{"compound": "Al2 In1 N3", "space_group": "P3m1", "system": "uniaxial strain ∥ [0001]: +2%, transverse dimensions constant", "method": "DD-PBE0", "calculated energy gap [eV]": 2.2}
{"compound": "Nb4 S3 Se5", "space_group": "P3m1", "system": "uniaxial strain ε = +2.4% along [1-100]", "method": "HSE06+D3(BJ)", "calculated energy gap [eV]": 0.0}
{"compound": "As1 Li1 Rh1 Y1", "space_group": "F-43m", "method": "SCAN", "calculated energy gap [eV]": 0.2}
{"compound": "Ag1 S2 Y1", "space_group": "Amm2", "method": "HSEsol", "calculated energy gap [eV]": 2.5}
{"compound": "Ag1 Ga1 Mg2 Se4", "space_group": "Pmn2_1", "method": "HSE06 hybrid DFT", "calculated energy gap [eV]": 2.5}
{"compound": "InGa5P3Sb3", "space_group": "P3m1", "method": "DFT-LDA", "calculated energy gap [eV]": 0.0}
{"compound": "Eu1 Hg1 S4 Sn1", "space_group": "Ama2", "measured": "band gap = 2.14 eV (UV-vis-NIR diffuse reflectance)", "method": "HSE06 hybrid DFT", "calculated energy gap [eV]": 1.6}
{"compound": "Ca3RhBi2", "space_group": "Pnma", "method": "r2SCAN+rVV10", "calculated energy gap [eV]": 0.0}
{"compound": "Ca1 Ge4 O9", "space_group": "C2", "system": "(010) biaxial strain, ε = -0.5%", "method": "evGW0@r2SCAN", "calculated energy gap [eV]": 6.1}
{"compound": "Ge2 Mn1 Na2 Se6", "space_group": "I4/mcm", "system": "structure from r2SCAN with the rVV10 vdW correction", "measured": "optical gap = 1.93 eV (an indirect gap, at an unstated temperature, by UV-vis-NIR spectroscopy)", "method": "HSE06 hybrid DFT", "calculated energy gap [eV]": 2.3}
{"compound": "Sr2CdSb2", "space_group": "Cmc21", "method": "HSE06 hybrid DFT", "calculated energy gap [eV]": 1.2}
{"compound": "Ba1 Br6 La1 Na1", "space_group": "P3", "system": "(0001) plane strained biaxially by +1%, remaining dimensions unchanged", "method": "r2SCAN meta-GGA", "calculated energy gap [eV]": 3.5}